{"compound": "Dy1 In1 Pt4", "space_group": "F-43m", "method": "DFT-r2SCAN", "incompressibility [GPa]": 181}
{"compound": "Al1 Ga1 In1 N4 Y1", "space_group": "Pm", "method": "PET-OMAD-S (machine-learned potential)", "incompressibility [GPa]": 142}
{"compound": "EuGaGe", "space_group": "P63/mmc", "method": "DFT-r2SCAN", "incompressibility [GPa]": 56}
{"compound": "F1 H1 O1 Sr1", "space_group": "Pmn2_1", "method": "DFT-r2SCAN", "incompressibility [GPa]": 54}
{"compound": "Ga5 Y1 Zn1", "space_group": "P4/mmm", "method": "DFT-PBEsol", "incompressibility [GPa]": 70}
{"compound": "ordered WSe0.5S1.5", "space_group": "P-6m2", "method": "r²SCAN+D4", "incompressibility [GPa]": 56}
{"compound": "Al1 Be2 Co1 Lu2 O8", "space_group": "P2_1/c", "method": "DFT-r2SCAN", "incompressibility [GPa]": 199}
{"compound": "monoclinic TlGaS2", "method": "r²SCAN+rVV10", "incompressibility [GPa]": 40}
{"compound": "Ca1 N2 Rh2 Sr1", "space_group": "P-4m2", "method": "DFT-r2SCAN", "incompressibility [GPa]": 109}
{"compound": "spinel CdCr2Se4", "space_group": "Fd-3m", "method": "PET-OMat, Reuss's bound at 300 K, on a structure that the potential relaxed and DFT didn't", "incompressibility [GPa]": 62, "measured": "bulk modulus 81 GPa (powder, 300 K, synchrotron XRD in helium)"}
{"compound": "Ge4 Mo1 Nb1", "space_group": "C2/m", "method": "DFT-PBEsol", "incompressibility [GPa]": 167}
{"compound": "Al1 Ga1 Mg1 Te4", "space_group": "I-4", "method": "r²SCAN+rVV10", "incompressibility [GPa]": 32}
{"compound": "Mo2 N3", "space_group": "Cm", "method": "DFT-r2SCAN", "incompressibility [GPa]": 258}
{"compound": "K2NiF4-type Ba2SnO4", "method": "PET-OMAD-S (machine-learned potential)", "incompressibility [GPa]": 104}
{"compound": "Si1 V1 Y1", "space_group": "P4/nmm", "method": "DFT-r2SCAN", "incompressibility [GPa]": 102}
{"compound": "Mg2Al", "space_group": "P-62m", "method": "DFT-r2SCAN", "incompressibility [GPa]": 51}
{"compound": "Ni8 Te1", "space_group": "I4/mmm", "method": "DFT-r2SCAN", "incompressibility [GPa]": 188}
{"compound": "Al1 Sr2 Zn1", "space_group": "Amm2", "method": "DFT-r2SCAN", "incompressibility [GPa]": 29}
{"compound": "Al5 Nb1 Rh2 Ti2", "space_group": "P4/mbm", "method": "DFT-r2SCAN", "incompressibility [GPa]": 157}
{"compound": "Ca1 Nb2 O11 P2", "space_group": "C2/c", "method": "DFT-r2SCAN", "incompressibility [GPa]": 94}
{"compound": "spinel ZnFe2O4", "space_group": "Fd-3m", "method": "BLYP", "incompressibility [GPa]": 144, "measured": "bulk modulus 174 GPa (powder, synchrotron X-ray diffraction in He or Ne)"}
{"compound": "Ag2 S1", "space_group": "Cmcm", "method": "r²SCAN+rVV10", "incompressibility [GPa]": 46}
{"compound": "Cu5 Pd4", "space_group": "Immm", "method": "DFT-PBEsol", "incompressibility [GPa]": 184}
{"compound": "Cu1 O8 Tc2 Tl1", "space_group": "C2/m", "method": "DFT-r2SCAN", "incompressibility [GPa]": 23}